Q: What does r2SCAN give for Zr2NiRu (space group P4/mmm)?
A: The number of electrons in occupied 4d states per Zr atom is 3.0, the occupied Zr 4d band center relative to the Fermi level is -2.66 eV, the number of electrons in occupied 3d states per Ni atom is 8.8, the occupied Ni 3d band center relative to the Fermi level is -2.45 eV, the number of electrons in occupied 4d states per Ru atom is 7.4 and the occupied Ru 4d band center relative to the Fermi level is -2.81 eV.

Q: What does HSE06 give for the (110) surface of BiRhS (space group P213) (ending in S over Rh, from the bulk band edges)?
A: The E_vac − E_VBM is 5.14 eV.

Q: What does r2SCAN+rVV10 give for ZrTa2SnSe8 (space group P2/m)?
A: The volume is 24.8 Å^3/atom.

Task: estimate the r2SCAN result for Zr4InC3 (space group P63/mmc).
Answer: stiffness matrix element C11 345 GPa, stiffness matrix element C12 82.7 GPa, stiffness matrix element C13 76.4 GPa, stiffness matrix element C33 283 GPa and stiffness matrix element C44 102 GPa

Q: What does r2SCAN+rVV10 give for CrSiTe3 (space group R-3) (at 600 kelvin)?
A: The frequency at 50% cumulative lattice thermal conductivity is 44 cm⁻¹ and the frequency at 90% cumulative lattice thermal conductivity is 78 cm⁻¹.

Task: estimate the r2SCAN-L result for Ga4AsPSb2 (space group I-4) (uniaxial ε_[100] = +1.5%, ε_⊥ = 0).
Answer: theoretical E_g^dir 0.542 eV

Task: estimate the r2SCAN result for La2Ir4AuGe3 (space group P-4m2).
Answer: ΔH_f -0.72 eV atom⁻¹

Task: estimate the r2SCAN+rVV10 with HSE06 band edges result for the point defect Si_Al in AgCd2AlTe4 (space group I-42m) (at the allowed chemical potentials that minimize its formation energy).
Answer: defect formation energy of the +1 charge state for E_F at the valence band edge -0.29 eV, defect formation energy of the 0 charge state for E_F at the valence band edge 1.21 eV and defect formation energy of the -1 charge state for E_F at the valence band edge 2.71 eV

Q: What does PBEsol give for Ti3Fe (space group Immm)?
A: The ΔH_f is -0.21 eV atom⁻¹.

Q: What does r2SCAN give for YVB4 (space group Pbam)?
A: The shear modulus μ is 204 GPa, the Young's modulus E is 464 GPa, the Poisson's ratio ν is 0.14, the density is 5.07 g/cm3, the bulk modulus −V(∂P/∂V) is 213 GPa and the universal anisotropy index A^U is 0.15.

Q: What does HSE06 give for Mg2HgZn3Te6 (space group P3m1)?
A: The theoretical E_g^dir is 1.419 eV and the hole eff. mass (directional harmonic avg.) is 0.296 m₀.

Q: What does r2SCAN give for Pd9AgSb2 (space group P4/mmm)?
A: The principal component of the electric field gradient at the silver site is 1.01 ×10²¹ V/m², the asymmetry parameter of the electric field gradient at Ag is 0.00, the principal component of the electric field gradient at the antimony site is -2.50 ×10²¹ V/m², the asymmetry parameter of the electric field gradient at Sb is 0.00, the size of the Sb NMR quadrupolar coupling C_Q is 32.9 MHz and the position of the highest-frequency peak in the antimony NQR spectrum is 9.86 MHz.

Q: What does PBEsol+DMFT give for Ba3NiO4 (space group R-3c)?
A: The maximum long-time d-shell magnetic moment in the paramagnetic phase is 1.883 Bohr magnetons and the largest instantaneous d-shell magnetic moment is 1.926 Bohr magnetons.

Q: What does G0W0 from r2SCAN give for ScTi3N4 (space group Cmmm)?
A: The G0W0 electron lifetime at 2 eV is 2.5 fs, the G0W0 electron inelastic mean free path at 2 eV is 0.5 nm, the G0W0 electron inelastic mean free path at 5 eV is 0.3 nm, the inelastic lifetime τ of 2 eV holes in the G0W0 approximation is 4.8 fs and the hole λ_inel (2 eV, G₀W₀) is 3.4 nm.

Q: What does r2SCAN give for ZrSn2O6 (space group Pbcn)?
A: The magnetic moment is 0.00 Bohr magnetons per atom.

Task: estimate the r2SCAN result for HfTi2Rh2NiAl3 (space group Amm2).
Answer: ΔH_f -0.78 eV atom⁻¹

Task: estimate the r2SCAN result for Ti4GeN3 (space group P63/mmc).
Answer: σ_abs/V for a small spherical nanoparticle in water at λ = 400–700 nm 22 μm²/μm³ and σ_abs/V for a small spherical nanoparticle in water at λ = 700–1350 nm 3.8 μm²/μm³

Task: estimate the r2SCAN+rVV10 result for HgBiAs (space group R3m).
Answer: real permittivity ε′ at 633 nm 19 and ε″(633 nm) 20

Q: What does r2SCAN give for CuIr5S8 (space group F-43m)?
A: The nearest-neighbour Cu–S distance is 2.30 Å and the nearest-neighbour Ir–S distance is 2.31 Å.

Q: What does PBEsol give for Li2MgGeTe4 (space group I-4)?
A: The cell length a is 6.408 Å, the cell length c is 11.95 Å, the density is 4.203 g/cm3 and the ⟨d_NN⟩ is 2.656 Å.

Q: What does HSE06 give for 4H-SiC (space group P63mc) (-3.6% biaxial strain in the (0001) plane, other dimensions held)?
A: The theoretical E_gap is 2.97 eV.
Experiment gives unstrained SiC (4H, P63mc) a band gap of 3.3 eV (approximate).

Q: What does LDA give for ZnTe (space group F-43m) (+1.5% biaxial strain in the (111) plane)?
A: The E_strain is 4.185 meV/atom and the mean in-plane stress (negative in compression) is 1.660 GPa.

Task: estimate the r2SCAN result for Ni2P (space group Fm-3m).
Answer: density 7.00 g/cm3, formation energy with respect to competing phases -33 meV/atom, cohesive energy (E_coh) 4.75 eV atom⁻¹ and DOS at the Fermi level 0.76 per eV per atom
Experiment gives Ni2P (hexagonal, P-62m) a density of 7.33 g/cm³ (theoretical density).

Q: What does r2SCAN give for the neutral point defect V_Ga in Li2RhGa (space group F-43m) (μ_Ga at the Ga-rich limit)?
A: The energy of formation is 2.67 eV.

Task: estimate the r2SCAN+rVV10 result for YMnTe3 (space group P21/m).
Answer: average on-site force constant of Y 81 N/m, average on-site force constant of Mn 75 N/m and average on-site force constant of Te 75 N/m

Q: What does r2SCAN give for VPd15In4 (space group P4/mmm)?
A: The volume is 15.7 Å^3/atom.

Task: estimate the Boltzmann equation in PET-MAD, on a structure that the potential relaxed and DFT didn't result for BiCu2SbS4 (space group P21/c) (temperature: 300).
Answer: average κ_L at 300 K (MLIP, BTE) 1.68 W/(m K), κ_L,avg (300 K, isotopically pure, BTE, MLIP) 1.68 W/(m K), average phonon linewidth as a percentage of frequency at 300 K from a BTE calculation with a machine learning potential (MLP) 3.82 %, off-diagonal fraction κ_OD/κ_L at 300 K (phonon Boltzmann transport, MLFF) 8.78 %, proportion of heat-carrying phonon scattering due to 4-phonon interactions at 300 K (Peierls-Boltzmann equation, machine-learning force field) 12.4 % and MFP below which phonons contribute 50% of κ_lat at 300 K (ML potential, BTE) 49.8 nm

Q: What does r2SCAN give for a random alloy of SrZr0.25Hf0.75O3 (space group Pnma)?
A: The alloy mixing energy E_mix is 0.2 meV/atom, the regular-solution interaction parameter is 0.005 eV per shared site, the density is 7.08 g/cm3 and the V/V_Vegard − 1 is 0.0 %.

Q: What does r2SCAN with HSE06 band edges give for Al vacancy in Ag2Al2SeS3 (space group C2)?
A: The (2+/3+) thermodynamic transition level above the valence band edge is 0.09 eV, the (2+/3+) thermodynamic transition level below the conduction band edge is 2.83 eV, the (+/2+) thermodynamic transition level above the valence band edge is 0.25 eV, the (+/2+) thermodynamic transition level below the conduction band edge is 2.66 eV, the (0/+) thermodynamic transition level above the valence band edge is 0.84 eV and the (0/+) thermodynamic transition level below the conduction band edge is 2.08 eV.

Task: estimate the r2SCAN result for LiCeZrS4 (space group Imma).
Answer: ΔH_f -1.95 eV atom⁻¹

Task: estimate the r2SCAN+rVV10 result for C6H8MnN2O4S (space group Cmcm).
Answer: magnetic moment 0.00 Bohr magnetons per atom

Q: What does r2SCAN give for SrNiSn3 (space group I4mm)?
A: The volume is 24.5 Å^3/atom.
Experimentally, it has a volume of 24.44 Å³/atom (diffraction).